Within PET-OMAD-S (machine-learned potential), rhombohedral ordered SnS₀.₂Se₀.₈ (R-3m) (+1% (0001) biaxial strain, out-of-plane dimension fixed) is found to have an elastic strain energy of 1.891 meV per atom and a mean in-plane stress (negative in compression) of 1.148 GPa.
Within PBEsol, AlB2-type magnesium diboride (P6/mmm) is found to have an electronic density of states near the Fermi level (within about 0.2 eV) of 0.233 states/eV per atom, a mean Fermi velocity ⟨v_F⟩ of 8.458 10⁵ m/s, a VRH shear modulus G of 125.0 GPa, a VRH-averaged elastic modulus E of 294.8 GPa, an elastic tensor component C11 of 435.6 GPa and an elastic tensor component C12 of 56.03 GPa. Measurements on it find a shear modulus of 115.6 GPa (polycrystal, 295 K, resonant ultrasound spectroscopy) and a Young's modulus of 385 GPa (single crystal, 60 mN load, inclusion grains in sintered sample, nanoindentation).
Within PBE+D3(BJ), a nanosheet of rhombohedral bismuth(III) iodide (R-3) (4-layer-thick film) is found to have a cleavage energy of 0.22 J m⁻².
cubic trilithium bismuthide was studied in r2SCAN+rVV10, where its volume equals 18.6 Å³/atom.
Within PET-OMat-S (machine-learned potential), MgHgZnTe3 (P3m1) is found to have a volume of 33.6 Å³/atom.
cubic LuTaRu₂ (Fm-3m) was studied in PBE, where its formation enthalpy equals -0.46 eV per atom.
hexagonal Hf₃AsSe₃ (P6₃/m) was studied in r2SCAN, where its net magnetization equals 0.00 μB per atom.
fcc lanthanum metal (Fm-3m) was studied in r2SCAN (remark: doubtful), where its electronic density of states near the Fermi level (within about 0.2 eV) equals 1.907 states/eV per atom and its mean Fermi velocity ⟨v_F⟩ equals 3.937 10⁵ m/s.